Computed values

Zr₆MnTe₂ in No. 189
functional: DFT (r2SCAN)
average interband contribution to Im(ε) in the 800–2500 nm range: 40

SnMoO₂ in No. 12
functional: r²SCAN+rVV10
calculated bandgap: 0.0 eV

m-ZrO₂, Cl_O defect
functional: hybrid DFT (HSE06)
metastable (2+/+) double donor level above the valence band: 0.37 eV
metastable (2+/+) double donor level below the conduction band: 4.83 eV

KLi₂BO₃ in No. 62, (011) slab, outermost layer Li, subsurface K
functional: DFT (r2SCAN)
surface energy σ: 0.5 J m-2

Ti₂Zn₂Al in No. 65
functional: DFT (r2SCAN)
remark: metallic, and in good metals electrons carry most of the heat
Pugh's ductility index (B/G): 1.58
vl: 6.26 km s⁻¹
transverse sound velocity: 3.66 km s⁻¹
mean sound velocity vm: 4.06 km s⁻¹
characteristic Debye temperature Θ: 486 K
theoretical minimum κL: 1.2 W/(m·K)

Ag₁₄InSb in No. 38
functional: DFT (r2SCAN)
bandgap calculated with spin–orbit coupling (SOC): 0.00 eV

Rb2NaZn2F7 in I4/mmm
functional: hybrid DFT (HSE06)
calculated minimum vertical gap between the valence and conduction bands: 7.80 eV
bandgap calculated with spin–orbit coupling (SOC): 6.37 eV

Zr₄GeC₂Se in No. 187
functional: hybrid DFT (HSE06)
volume: 16 Å3/atom

Mn2FeN2 in I4/mmm, double counting: fixed, bands: pbesol, kelvin: 600
functional: PBEsol+DMFT at 600 K with a fixed double counting
magnetic-ion share of the DMFT DOS at the gap edge where that share is smaller (0 if gapless or if a wide band sets the gap): 0.00 %
DMFT lasting moment m averaged over the Mn sites: 3.46 Bohr magnetons

NaLiAl₂Te₄ in No. 82, 300 K
functional: r²SCAN+rVV10
median mean free path Λ of thermal energy carriers: 18 nm
median group speed of heat-conducting phonon modes: 1.5 km s⁻¹
median τ of heat-carrying phonons: 12 ps

Mg₂VO₄ in No. 141, (001) slab, outermost layer half a plane of Mg₂O₄, subsurface V and Mg₂O₄
functional: r²SCAN+U
occupied surface-state energy relative to the VBM: 0.13 eV
E_CBM − ESS (lowest unoccupied surface state): 0.24 eV
mean of the two principal surface stresses (tension positive): -1.7 N/m

K₂NaTlAs₂ in No. 72
functional: r²SCAN+rVV10 shifted to the HSE06 gap
index of refraction along a at a wavelength of 589 nm: 2.98
nb(589 nm): 3.33
index of refraction for c-polarized light (589 nm): 4.14

Ba2Sr6MnTi7O24 in Cmm2
functional: r²SCAN+U
calculated bandgap: 2.1 eV

LaZrSbO₆ in No. 149, 300 K
functional: DFT (r2SCAN)
third-order force as a percentage of the second-order force for classical thermal displacements: 14
4ph percentage of the scattering rate of heat-carrying modes: 4
percentage contribution of tunneling to thermal conductivity: 4

Co₃SnGe₂ in No. 191
functional: DFT (r2SCAN)
total density of states (TDOS) at EF: 0.319 per eV per atom

Pm₂GeI₂ in No. 164
functional: r²SCAN+rVV10
m*_DOS (electrons): 1.0 m₀
effective density of states in the conduction band at 300 K: 2.6e+19 cm⁻³
energy separation to the next conduction band: 2.49 eV
effective mass (holes): 1.0 m₀
density-of-states mass md* for holes: 2.0 m₀
valence band effective density of states Nv at 300 K: 6.9e+19 cm⁻³

GdP₅ in No. 11
functional: DFT (r2SCAN)
volume: 21 Å3/atom
observed: volume = 20.33 Å³/atom (diffraction)

SrCaPd₂P₂ in No. 25
functional: WC
remark: doubtful: it includes the strain energy of another functional's geometry
heat of formation: -1.1 eV/atom

PdSe in No. 135, N_Se defect, 8g site at (0.4, 0.9, 0.25)
functional: r²SCAN with HSE06 band edges
zero-phonon transition energy for hole capture by the q = -1 defect: 0.66 eV
dFC (hole capture, initial charge state -1): 0.07 eV
emission maximum assuming radiative hole capture by a center of charge -1: 0.59 eV
emission bandwidth at 300 K for hole capture by a center of charge -1: 0.14 eV

Ba5Sb5As2 in C2/m
functional: r²SCAN+rVV10
volume: 35 Å3/atom

K4ZnF6 in R-3c
functional: hybrid DFT (HSE06)
calculated minimum vertical gap between the valence and conduction bands: 7.39 eV
bandgap calculated with spin–orbit coupling (SOC): 7.29 eV

Sn₅Te₆ in No. 166
functional: DFT (r2SCAN)
Drude plasma energy: 2.5 eV
⟨v_F²⟩^(1/2): 0.46 ×10⁶ m/s
spin-summed Fermi-level DOS: 0.39 per eV per atom
electron–phonon mass-enhancement parameter λ: 0.53
transport electron-phonon coupling constant: 0.58
phonon energy ħω where cumulative λtr(ω) reaches λtr/2: 7.5 meV

LaBiOSe2 in P4/nmm
functional: HSE06+SOC
intrinsic electron or hole concentration at 300 K: 6.7e+15 cm⁻³
intrinsic electron or hole concentration at 600 K: 1e+18 cm⁻³
intrinsic electron or hole concentration at 900 K: 6.7e+18 cm⁻³

crystalline NbVN2 on amorphous ZrO2 with 4.5 O/nm² between them
functional: DFT (r2SCAN)
remark: a learned potential made the glass
electrode work function (WF) after interface cleavage: 5.934 eV

monoclinic TiS₃(001)/rhombohedral ScAlCO(011̄2)
functional: r²SCAN+rVV10
interfacial work of separation: 0.53 J m-2
shortest nearest-neighbor distance across the interface: 2.49 Å
interface dipole: 1.53 eV

Ga₇S₁₀ in No. 155
functional: hybrid DFT (HSE06)
calculated bandgap: 3.4 eV

Lu₃Cu₄Ge₄ in No. 71
functional: DFT (r2SCAN)
elastic stiffness C44: 72.4 GPa
elastic stiffness C55: 69.9 GPa
elastic stiffness C66: 93.9 GPa

La₆InSb₂Te₃ in No. 12
functional: r²SCAN+rVV10
elastic stiffness C46: -10.3 GPa

ThMgPb in No. 139, (112) slab
functional: DFT (r2SCAN)
adsorption energy of intact NH₃ (r²SCAN): -1.03 eV

Sc₃Ir₂Cu in No. 123
functional: DFT (r2SCAN)
G: 67.8 GPa
Young's modulus E: 175 GPa
Poisson's ratio σ: 0.29
volumetric mass density: 9.64 g cm⁻³
incompressibility K: 141 GPa
universal elastic anisotropy (AU): 0.09

Ta5MoMn4 in P4/mmm
functional: DFT (r2SCAN)
Fermi-level density of states: 0.52 per eV per atom

CaPtAs in No. 187
functional: DFT (r2SCAN)
R(450 nm): 30 %
R(550 nm): 53 %
R(633 nm): 54 %
R(650 nm): 52 %